Simulation summary

Compound	Space group	Case	experiment	Method	Calculated direct band gap [eV]
KLiTe	P4/nmm	at 1 GPa	-	r²SCANh	3.917
LaAlO3	P-6m2	-	LaAlO3 (perovskite, R-3c): band gap = 5.6 eV	GW (G₀W₀@PBE)	3.806
GaAl2N3	I4/mmm	-	GaAl2N3 (alloy, P63mc): band gap = 4.87 eV (film, optical transmittance and reflectance)	HSE06@PBE	4.806
CuAu-ordered GaP0.5As0.5	P-4m2	under biaxial strain of +2.25% in the (001) plane, other dimensions fixed	GaP0.5As0.5 (alloy, F-43m): smallest direct gap = 2.04 eV (polycrystal, 1e+17 carriers per cm³, 300 K, electroreflectance)	GW (G₀W₀@PBE)	1.418
BN	P63/mmc	-	BN (hexagonal (layered), P63/mmc): smallest direct gap = 6.42 eV (film, 300 K, photocurrent excitation spectroscopy)	HSE06@PBE	6.516
sphalerite (ZnS)	-	-	band gap = 3.6 eV (β, 0 K)	PBE0@PBE	4.129
InSe	-	2D sheet	-	HSE06@PBE	2.102
cubic BaTiO3	Pm-3m	-	band gap = 3.41 eV (thermal gap from high-temperature equilibrium conductivity (above 600 C), conductivity minimum vs PO2)	RPBE	1.882
wulfenite (PbMoO4)	I41/a	-	-	revTPSS	2.757
antifluorite K2S	-	+3% uniaxial strain parallel to [111]	-	HSE06@PBE	3.492
Sc2GaN3	I4/mmm	-	-	GW (G₀W₀@PBE)	1.405
tetragonal PbTiO3	-	at 10 GPa	-	GLLB-SC	3.056
ordered Cd0.5Zn0.5S	P-4m2	at 2 GPa	-	GW (G₀W₀@PBE)	2.487
KLiSe	P4/nmm	-	-	PBE0@PBE	4.338
zinc blende ZnTe	-	biaxially strained by -1% in the (110) plane	unstrained ZnTe (F-43m): band gap = 2.26 eV	DFT-HSE06	2.277
GeSSe	P3m1	-1% uniaxial strain parallel to [0001]	-	DFT-HSE06	1.455
beta-Li3N	P63/mmc	-1.5% uniaxial strain parallel to [1-100]	-	HSE06@PBE	3.352
wurtzite BP	-	-	BP (F-43m): smallest direct gap = 4.25 eV (film, photo- and electroreflectance)	mBJ	3.587
AlSbO4	P3121	biaxially strained by +1.5% in the (0001) plane	-	HSE06@PBE	4.496
NaAuC2N2	R-3	biaxially strained by -1% in the (0001) plane	-	DFT-PBEsol	1.103
MgZn2O3	I4/mmm	-	MgZn2O3 (alloy, P63mc): band gap = 3.99 eV (film, optical transmission)	DFT (LDA)	2.686
LiAsH6	R-3	-	-	SCAN	0.875
Ga2AlN3	P3m1	-	Ga2AlN3 (alloy, P63mc): band gap = 4.09 eV (film, photoluminescence peak)	HSE06@PBE	3.624
rock salt RbCl	-	at 0.5 GPa	RbCl (Fm-3m) at ambient pressure: band gap = 8.3 eV	HSE06@PBE	6.430